Calculated properties

Compound	Symmetry	Method	Compression modulus [GPa]	lab value
CuCoF6	C2/m, monoclinic	r2SCAN+U+rVV10	61	-
tetragonal MgH2	-	r2SCAN	54	bulk modulus 43 GPa (give or take 2, at room temperature)
MgCdTe2	I-42d	r2SCAN+rVV10	40	-
Ni3PdIn4	Im-3m, cubic	PET-OMAD-S (machine-learned potential)	127	-
ReH7C2O5	P-1, triclinic	r2SCAN+rVV10	20	-
Sc2S3	Fddd, orthorhombic	r2SCAN	62	-
Ag2CaSiSSe3	Cm, monoclinic	r2SCAN	40	-
ZrSe2S	P2_1/m, monoclinic	r2SCAN+rVV10	40	-
FeAu2CrS4	P-3m1, trigonal	r2SCAN	93	-
Ca2Pd4Ga5	Fmmm, orthorhombic	r2SCAN	93	-
Rb2Mo3O10	C2/c, monoclinic	r2SCAN	23	-
YPt4Al3	R-3m, rhombohedral	r2SCAN	148	-
LiRaAs	P6_3/mmc, hexagonal	r2SCAN+rVV10	37	-
BaAg4Te3	P4/mmm, tetragonal	r2SCAN+rVV10	49	-
V4AlZn5	P1, triclinic	PET-OMat-S (machine-learned potential)	115	-
Co2Pd3Ni2	R3m, rhombohedral	SevenNet-l3i5 (machine-learned potential)	191	-
SrTaNiAs2	I-4m2, tetragonal	MACE-MPA-0 (machine-learned potential)	71	-
Sc4AgInGa2	R-3m, rhombohedral	r2SCAN	82	-
zinc-blende BeS	F-43m	AFQMC	97	bulk modulus 105 GPa
LiYPo2	R-3m, rhombohedral	PBEsol	34	-
Ag2InGaS4	I-4	r2SCAN+rVV10	67	-
CeCoB4	P4/mmm	r2SCAN	200	-
Mg3GaN	Pm-3m, cubic	r2SCAN	81	-
LaPd2Si2	I4/mmm	r2SCAN	129	-
Ba2SnO4	P4/mmm, tetragonal	r2SCAN	115	-
GaBi	P2_1/m, monoclinic	r2SCAN+rVV10	51	-
Hg2V2O7	Pnma, orthorhombic	r2SCAN	105	-
Cr3Ti3Nb2O16	P1, triclinic	r2SCAN+U	121	-
MgPdAl2	Cmcm, orthorhombic	r2SCAN	96	-
LaPd4Cu	Cmmm, orthorhombic	r2SCAN	134	-
Sc12PdIn3	P4/mmm, tetragonal	r2SCAN	68	-
AgNO3	R3m, rhombohedral	r2SCAN	43	AgNO3 (Pbca): bulk modulus 28.8 GPa